Computed values

At the r²SCAN+rVV10 level, CsCu2NbTe4 [Pna21] shows a bulk modulus K of 21 GPa.
At the DFT-r2SCAN level, TaIrPd2 [Amm2] shows a bulk modulus K of 265 GPa.
At the DFT-r2SCAN level, Y3AgO6 [P-1] shows a bulk modulus K of 149 GPa.
At the DFT-r2SCAN level, Cu2FeSiS4 [I-42m] shows a bulk modulus K of 87 GPa.
According to DFT-r2SCAN, Sc3Mg2Pd3 [P63/mcm] has a bulk modulus K of 84 GPa.
At the DFT-r2SCAN level, NiAs-type chromium monotelluride shows a bulk modulus K of 65 GPa. When it is measured, the bulk modulus is 45.2 GPa.
According to DFT-r2SCAN, Y3Al4Si2 [P-62m] has a bulk modulus K of 87 GPa.
According to DFT-r2SCAN, La5Ag4Ga [P4/mmm] has a bulk modulus K of 54 GPa.
At the DFT-r2SCAN level, YTa2B6 [P6/mmm] shows a bulk modulus K of 260 GPa.
According to PBE+D3, rutile titanium dioxide [P42/mnm] has a bulk modulus K of 220 GPa. In experiments on it, the bulk modulus is 206 GPa (rutile).
At the DFT-r2SCAN level, HfZr2N3 [Immm] shows a bulk modulus K of 269 GPa.
According to DFT-r2SCAN, CaNiPtSi2 [I-4m2] has a bulk modulus K of 122 GPa.
According to rVV10, fcc gold has a bulk modulus K of 133 GPa. As measured, Au (Fm-3m) has a bulk modulus of 173 GPa.
At the r²SCAN+rVV10 level, HgGa4Sb4Te [R3m] shows a bulk modulus K of 53 GPa.
At the r²SCAN+rVV10 level, Cu2CdSnTe3S [Cm] shows a bulk modulus K of 56 GPa.
At the r²SCAN+U level, BaEr2NiO5 [Immm] shows a bulk modulus K of 152 GPa.